Computed values

CsRb₂At₃ (space group P3̄m1, #164) (+1% (0001) biaxial strain) was studied in HSE06+BSE, where its n at 589 nm including e–h interaction equals 2.053.
W incorporated on the Ga site in Ga₂O₃ glass (arithmetic mean over sites) was studied in HSE (remark: this method missed its lab check; a learned potential made the glass; only 1 of 6 sites gave a value), where its vertical level position in the gap measured from E_V, charge change +2 to +1 equals 4.00 eV and its vertical (Franck–Condon) +2 → +1 transition level below the CBM equals -0.30 eV.
Ba₂PdIn₂ (space group C2/m, #12) was studied in r²SCAN, where its Ba 5d partial density of states at the Fermi level per eV per Ba atom equals 0.62, its Pd 4d partial density of states at the Fermi level per eV per Pd atom equals 0.22, its In 5s partial density of states at the Fermi level per eV per In atom equals 0.043 and its In 5p partial density of states at the Fermi level per eV per In atom equals 0.92.
Y3Pd3Ga8 (space group C2/m) was studied in r²SCAN, where its Y 4d partial density of states at the Fermi level per eV per Y atom equals 0.52, its Pd 4d partial density of states at the Fermi level per eV per Pd atom equals 0.19, its Ga 4s partial density of states at the Fermi level per eV per Ga atom equals 0.037 and its Ga 4p partial density of states at the Fermi level per eV per Ga atom equals 0.22.
V₃N₂ (space group R3̄c, #167) was studied in PBEsol, harmonic, where its minimum PBEsol ω_opt at Γ (< 0 if imaginary) equals 221 cm⁻¹, its ω_max(Γ) (PBEsol, no NAC) equals 663 cm⁻¹, its minimum phonon wavenumber over wave vectors that double the unit cell (DFT-PBEsol, negative when imaginary) equals 156 cm⁻¹, its largest imaginary phonon frequency from PBEsol (shown as negative, 0 if none) equals 0 cm⁻¹, its upper edge of the PBEsol phonon spectrum equals 671 cm⁻¹ and its PBEsol mean phonon frequency ⟨ω⟩ equals 403 cm⁻¹.
Within r²SCAN, Er5NiPb3 (space group P63/mcm) is found to have a density of states at the Fermi energy including spin-orbit interaction of 0.73 per eV per atom.
Bi4SeS5 (space group C2/m) was studied in HSE, where its ion-clamped dielectric constant equals 14.2, its optical refractive index equals 3.77, its n_max − n_min equals 0.762, its below-gap reflectance equals 0.337 and its electronic polarizability α_e equals 54.7 Å³ per formula unit.
Within r2SCAN+rVV10, Y2Cl3 (space group C2/m) is found to have a specific heat c_v at 298 K of 0.413 J/g·K.
Within r2SCAN+rVV10, C4H16Cl2N8NiS4 (space group I4) is found to have a V_zz at the Ni nucleus of 4.11 ×10²¹ V/m², an asymmetry parameter η of the Ni EFG tensor of 0.00, an absolute value of the nuclear quadrupole coupling constant of nickel of 16.1 MHz, a highest NQR transition frequency for Ni of 8.04 MHz, a V_zz at the C nucleus of 2.98 ×10²¹ V/m² and an asymmetry parameter η of the C EFG tensor of 0.28.
ScCu₃Ga₂ (space group P6₃/mmc, #194) was studied in phonons alone in r2SCAN, at 300 K, where its electron mean free path λ at 300 K (r2SCAN, with any SOC correction) equals 9.8 nm and its phonon-limited electrical resistivity at 300 K (r2SCAN, including any spin-orbit correction) equals 15.58 μΩ·cm.
Within r2SCAN with HSE06 band edges, Mn incorporated on the Sr sublattice in Sr₂O(CN₂) (space group R3̄m, #166) is found to have an emission linewidth at 300 K for electron capture by the +1 charge state of 0.80 eV.
Within r2SCAN+rVV10 shifted to the HSE06 gap, C₄H₉ClO₂S (space group P2₁/c, #14) is found to have a refractive index in the long-wavelength limit of 1.65, an ion-clamped dielectric constant of 2.74, a real refractive index (589 nm) of 1.67, a birefringence Δn at long wavelengths of 0.078, a birefringence (λ = 589 nm) of 0.081 and an Abbe number V_d of 50.
MoPtAl2 (space group P4/mmm) was studied in r²SCAN, where its DOS near E_F (about ±0.2 eV) equals 0.680 states/eV per atom and its ⟨v_F⟩ equals 3.269 10⁵ m/s.
a tantalum nitride contact on aluminum arsenide (001) was studied in r2SCAN with HSE06 band edges (remark: this method failed a lab check: a barrier's change between two contacts on one III–V crystal; this method failed a lab check: a barrier's change between two nitrides or other such compounds on Si or Ge), where its n-SBH equals 1.00 eV and its p-SBH equals 0.99 eV.
Within HSE, TaNbInC (space group P6̄m2, #187) is found to have a theoretical bandgap of 0.0 eV.
W₅Rh₆Pt (space group Immm, #71) was studied in r²SCAN, where its Im ε_inter at ħω = 0.5 eV equals 129, its Im ε_inter at ħω = 0.75 eV equals 79, its Im ε_inter at ħω = 1 eV equals 68, its Im ε_inter at ħω = 1.25 eV equals 58, its Im ε_inter at ħω = 1.5 eV equals 50 and its Im ε_inter at ħω = 2 eV equals 39.
SrRu₂O₆ (space group P3̄1m, #162) was studied in r²SCAN, where its frequency of the lowest Γ-point optical mode (negative values denote imaginary frequencies) equals 106.2 cm⁻¹.
β-NaFeO2-type lithium gallium disulfide was studied in SCAN, where its volume per atom equals 20 Å3/atom. Experiment gives it a volume of 20.01 Å³/atom (diffraction).
Within r2SCAN+rVV10, KNa₂BiCl₆ (space group R3, #146) is found to have an electron mass m* in the basal (ab) plane of 1.4 mₑ and an effective mass of electrons along the crystallographic c axis of 2.3 mₑ.
Na incorporated on the Sb sublattice in orthorhombic antimony(III) selenide (4c site (0.03, 0.25, 0.17), most favorable growth conditions for this defect) was studied in r2SCAN+rVV10 with HSE06 band edges (remark: further charges may be stable), where its formation energy with the Fermi level at midgap equals 0.04 eV.
ScNiAs (space group F4̄3m, #216) was studied in r²SCAN, where its formation energy equals -1.1 eV/atom.
La₄ScN₅ (space group C2/m, #12) was studied in r²SCAN, where its net magnetization equals 0.0 Bohr magnetons per atom.
Electrons in BaAgBi (space group P6₃/mmc, #194) was studied in r2SCAN+SOC (remark: The undoped crystal's own electrons and holes change the coefficient by 10 μV/K or more up to 10¹⁹ per cm³ at 300 K, up to 10²⁰ at 600 K and up to 10²⁰ at 900 K, and the second set's often at heavier doping and lower temperature too. Those values hang on the overlap, and on giving electrons and holes the same relaxation time. r2SCAN can close a real gap), where its Seebeck coefficient at 900 K and a carrier concentration of 1e+18 cm⁻³ equals -55 μV/K, its Seebeck coefficient at 900 K and a carrier concentration of 1e+19 cm⁻³ equals -70 μV/K, its Seebeck coefficient at 900 K and a carrier concentration of 1e+20 cm⁻³ equals -158 μV/K and its Seebeck coefficient at 900 K and a carrier concentration of 1e+21 cm⁻³ equals -106 μV/K.
TaFeRhPt (space group Pmmm, #47) was studied in r2SCAN+SOC, where its orbital moment μ_L of Ta for spins parallel to the a axis equals -0.041 μB, its Ta orbital magnetic moment (spin quantization axis along b) equals -0.043 μB and its Fe orbital magnetic moment (spin quantization axis along b) equals 0.076 μB.
tetravanadium heptoxide (space group P1̄, #2) was studied in r2SCAN+U, where its C11 equals 341 GPa, its C12 equals 149 GPa, its C13 equals 168 GPa, its C22 equals 349 GPa, its C23 equals 145 GPa and its C33 equals 343 GPa.
TaSn₂ (space group Fddd, #70) was studied in r²SCAN, where its B_0 equals 112 GPa.
Sn incorporated on the Bi sublattice in BiInS₃ (space group P2₁/m, #11) (growth conditions giving the lowest defect formation energy) was studied in r2SCAN+rVV10 with HSE06 band edges (remark: further charges may be stable), where its formation energy at the VBM for charge state +1 equals -0.76 eV, its formation energy at the VBM for charge state 0 equals 0.48 eV and its formation energy at the VBM for charge state -1 equals 1.52 eV.
Within HSE, In incorporated on the Sn sublattice adjacent to Zn incorporated on the Sn sublattice in tetragonal rutile tin(IV) oxide (remark: the host may rearrange around In_Sn–Zn_Sn(0)) is found to have a complex binding energy for (In_Sn–Zn_Sn)⁰ from In_Sn⁰ + Zn_Sn⁰ (energy released on pairing) of 1.35 eV.
La₅AsSe₄ (space group I4/mmm, #139) was studied in r2SCAN+rVV10, where its Im ε_inter at ħω = 3 eV equals 3.0 and its Im ε_inter at ħω = 5 eV equals 7.0.
ZnCrF₆ (space group R3̄, #148) was studied in r2SCAN+U, where its net magnetization equals 0.2 Bohr magnetons per atom.
Sr₃CaNi₂W₂O₁₂ (space group P1, #1) was studied in r2SCAN+U, where its mean net atomic charge of Sr from Bader analysis equals 1.64 e, its mean net atomic charge of Ca from Bader analysis equals 1.64 e, its mean net atomic charge of Ni from Bader analysis equals 1.38 e, its mean net atomic charge of W from Bader analysis equals 3.16 e and its mean net atomic charge of O from Bader analysis equals -1.30 e.
Within r²SCAN, hcp aluminium is found to have an Im ε_inter at ħω = 3 eV of 3.8 and an Im ε_inter at ħω = 5 eV of 1.0.